When Cu2 S1 (chalcocite, P21/c) is measured, the density is 5.6 g/cm³ (293 K). When Cu2 S1 (phase not stated) is measured, the cohesive energy is 3.55 eV per atom (heats of formation). With r2SCAN+rVV10, we obtain for Cu2 S1 (space group Cmcm) a density ρ of 5.58 g/cm³, a formation energy with respect to competing phases of 37 meV per atom, a cohesive energy E_c of 3.97 eV per atom and a DOS at the Fermi level of 0.03 per eV per atom.

With r2SCAN+rVV10, we obtain for Cl4 Cs2 Ge1 (space group Fmm2) a density ρ of 3.36 g/cm³, a formation energy with respect to competing phases of 15 meV per atom and a cohesive energy E_c of 3.35 eV per atom.

With r2SCAN+U, we obtain for Ba2Fe2O5 (space group Imma) a density ρ of 5.85 g/cm³ and a formation energy with respect to competing phases of 20 meV per atom.

With r2SCAN meta-GGA, we obtain for Mg1 O6 Pb2 Te1 (space group R3) a density ρ of 8.57 g/cm³, a formation energy with respect to competing phases of 2 meV per atom and a cohesive energy E_c of 4.28 eV per atom.

With r2SCAN meta-GGA, we obtain for Li2BaCdAs2 (space group P3m1) a density ρ of 4.99 g/cm³, a formation energy with respect to competing phases of -16 meV per atom and a cohesive energy E_c of 2.93 eV per atom.

With r2SCAN+rVV10, we obtain for Ag1 Bi1 Sr1 (space group P63/mmc) a density ρ of 7.58 g/cm³, a formation energy with respect to competing phases of -33 meV per atom, a cohesive energy E_c of 3.27 eV per atom and a DOS at the Fermi level of 0.01 per eV per atom.

When LiCdP (F-43m) is measured, a = 6.087 Å (experimental value quoted from Pearson's Handbook). With GGA-PBEsol, we obtain for half-Heusler LiCdP a density ρ of 4.531 g/cm³, a mean nearest-neighbour (NN) spacing of 2.615 angstrom, a lattice parameter a of 6.040 angstrom and a mean bond length between the Cd site and its 4 nearest neighbours of 2.615 angstrom.

Calculations on Li2 Mn1 O1 S1 (space group Imma) with r2SCAN meta-GGA yield a density ρ of 3.16 g/cm³, a formation energy with respect to competing phases of 20 meV per atom and a cohesive energy E_c of 4.09 eV per atom.

With GGA-PBE, we obtain for cubic Zr2C (space group Fd-3m) a density ρ of 6.18 g/cm³, a formation energy with respect to competing phases of -30 meV per atom, a cohesive energy E_c of 7.41 eV per atom and a DOS at the Fermi level of 0.29 per eV per atom.

Calculations on Nb1 Sn1 Ti2 (space group Fm-3m) with r2SCAN meta-GGA yield a density ρ of 7.16 g/cm³, a formation energy with respect to competing phases of 65 meV per atom, a cohesive energy E_c of 5.06 eV per atom and a DOS at the Fermi level of 0.84 per eV per atom.

With r2SCAN+rVV10, we obtain for Cl3 In2 Na1 (space group I4/mmm) a density ρ of 3.52 g/cm³, a formation energy with respect to competing phases of 66 meV per atom and a cohesive energy E_c of 3.04 eV per atom.

Calculations on Al3 Os2 (space group I4/mmm) with r2SCAN+rVV10 yield a density ρ of 11.28 g/cm³, a formation energy with respect to competing phases of 16 meV per atom, a cohesive energy E_c of 6.22 eV per atom and a DOS at the Fermi level of 0.30 per eV per atom.

With r2SCAN+rVV10, we obtain for Ag1 Rb2 Se4 V1 (space group Fddd) a density ρ of 4.45 g/cm³, a formation energy with respect to competing phases of -27 meV per atom and a cohesive energy E_c of 3.58 eV per atom.

Calculations on Cl13 Cu2 Rb3 Sn2 (space group Pmm2) with r2SCAN+rVV10 yield a density ρ of 3.45 g/cm³, a formation energy with respect to competing phases of 30 meV per atom and a cohesive energy E_c of 3.22 eV per atom.

With r2SCAN meta-GGA, we obtain for Al3 Ni1 Pt2 (space group P-3m1) a density ρ of 10.76 g/cm³, a formation energy with respect to competing phases of 69 meV per atom, a cohesive energy E_c of 5.36 eV per atom and a DOS at the Fermi level of 0.36 per eV per atom.

With r2SCAN meta-GGA, we obtain for hexagonal GdCu5 a density ρ of 8.95 g/cm³, a cohesive energy E_c of 4.08 eV per atom and a DOS at the Fermi level of 0.57 per eV per atom.

Calculations on C3 Hf4 N1 (space group Pm-3m) with GGA-PBEsol yield a density ρ of 13.19 g/cm³, a mean nearest-neighbour (NN) spacing of 2.291 angstrom, a lattice parameter a of 4.582 angstrom, an average distance between C and its 6 nearest neighbours of 2.291 angstrom and an average distance between N and its 6 nearest neighbours of 2.291 angstrom.

With r2SCAN meta-GGA, we obtain for Co2 Ni5 Si1 (space group I4/mmm) a density ρ of 8.65 g/cm³, a cohesive energy E_c of 4.86 eV per atom and a DOS at the Fermi level of 0.71 per eV per atom.

Calculations on Ag2 Hg1 O2 (space group I4/mmm) with r2SCAN+rVV10 yield a density ρ of 9.56 g/cm³, a formation energy with respect to competing phases of 122 meV per atom, a cohesive energy E_c of 2.73 eV per atom and a DOS at the Fermi level of 0.22 per eV per atom.

With r2SCAN meta-GGA, we obtain for Mg3 Ni1 Pt2 Sn3 (space group Imm2) a density ρ of 8.06 g/cm³, a formation energy with respect to competing phases of 11 meV per atom, a cohesive energy E_c of 4.00 eV per atom and a DOS at the Fermi level of 0.44 per eV per atom.

Calculations on Ca3 P4 Pt2 Zn2 (space group P-3m1) with r2SCAN meta-GGA yield a density ρ of 5.90 g/cm³, a formation energy with respect to competing phases of 23 meV per atom, a cohesive energy E_c of 4.17 eV per atom and a DOS at the Fermi level of 0.23 per eV per atom.

With r2SCAN meta-GGA, we obtain for B2 Be2 Fe1 (space group C2/m) a density ρ of 4.18 g/cm³, a formation energy with respect to competing phases of 220 meV per atom and a cohesive energy E_c of 4.90 eV per atom.

In experiments on Na1 Nb1 O3 (lueshite, Pbcm), the density is 4.575 g/cm³ (X-ray density). Calculations on Na1 Nb1 O3 (space group Fddd) with r2SCAN meta-GGA yield a density ρ of 4.13 g/cm³, a formation energy with respect to competing phases of 67 meV per atom and a cohesive energy E_c of 5.88 eV per atom.

With GGA-PBE, we obtain for La2 Lu1 O6 Sc1 (space group P21/c) a density ρ of 6.93 g/cm³, a formation energy with respect to competing phases of 13 meV per atom and a cohesive energy E_c of 7.03 eV per atom.

Calculations on NiPtCuGa (space group P4/nmm) with GGA-PBEsol yield a density ρ of 12.71 g/cm³ and a DOS at the Fermi level of 0.30 per eV per atom.

With r2SCAN+U, we obtain for Ag1 Co1 F3 (space group C2/c) a density ρ of 5.93 g/cm³ and a formation energy with respect to competing phases of -6 meV per atom.

With r2SCAN meta-GGA, we obtain for Lu3SiC (space group Pm-3m) a density ρ of 9.45 g/cm³, a cohesive energy E_c of 5.66 eV per atom and a DOS at the Fermi level of 0.39 per eV per atom.

Calculations on B2 Ni4 Sc1 (space group Cmmm) with r2SCAN meta-GGA yield a density ρ of 7.03 g/cm³, a formation energy with respect to competing phases of 34 meV per atom, a cohesive energy E_c of 5.48 eV per atom and a DOS at the Fermi level of 0.47 per eV per atom.

With r2SCAN meta-GGA, we obtain for La2 Li1 O6 Ru1 (space group P21/c) a density ρ of 6.51 g/cm³, a formation energy with respect to competing phases of -51 meV per atom and a cohesive energy E_c of 5.99 eV per atom.

Calculations on Br2 H12 Sr6 Zn1 (space group P-3) with r2SCAN meta-GGA yield a density ρ of 3.97 g/cm³ and a cohesive energy E_c of 2.86 eV per atom.

With r2SCAN meta-GGA, we obtain for CsNa2BN2 (space group I4/mmm) a density ρ of 3.63 g/cm³ and a cohesive energy E_c of 3.74 eV per atom.

With r2SCAN meta-GGA, we obtain for Ce1 Co1 Si2 (space group Cmcm) a density ρ of 6.38 g/cm³, a formation energy with respect to competing phases of -20 meV per atom, a cohesive energy E_c of 5.24 eV per atom and a DOS at the Fermi level of 0.80 per eV per atom.